Computed values

RhGa$_4$Al in I4/mcm; r²SCAN; V/N 16.4 Å³/atom
RbBa3SbO6 in R-3c; r²SCAN; V/N 17.9 Å³/atom
Mn$_5$(SO$_3$)$_2$(SO$_4$)(OH)$_4$·2H$_2$O in P2$_1$/m; r²SCAN+U; V/N 10.8 Å³/atom; vs measured: volume 10.86 Å³/atom (293 K, diffraction)
YAu2Zn5 in Immm; r²SCAN; V/N 17.6 Å³/atom
ZrNbAl$_6$ in C2/m; PBEsol; V/N 16.4 Å³/atom
GaSiO$_2$ in P1; r²SCAN; V/N 16.0 Å³/atom
ZrOHI in R-3m, at 8 GPa; PET-OMAD-S+D3(BJ) (machine-learned potential); V/N 13.5 Å³/atom
YRh$_3$Sn$_2$ in P6mm; r²SCAN; V/N 19.6 Å³/atom
rock-salt SrS; PBE0; V/N 27.5 Å³/atom; vs measured: volume 27.27 Å³/atom (diffraction)
Ba2Zn3 in Immm; r²SCAN; V/N 29.8 Å³/atom
Ni$_2$RuIn$_6$Te in Fmm2; r²SCAN; V/N 20.1 Å³/atom
Ti$_3$VRu$_4$Os$_4$Ge$_4$ in P$\bar{4}$3m; PBEsol; V/N 13.7 Å³/atom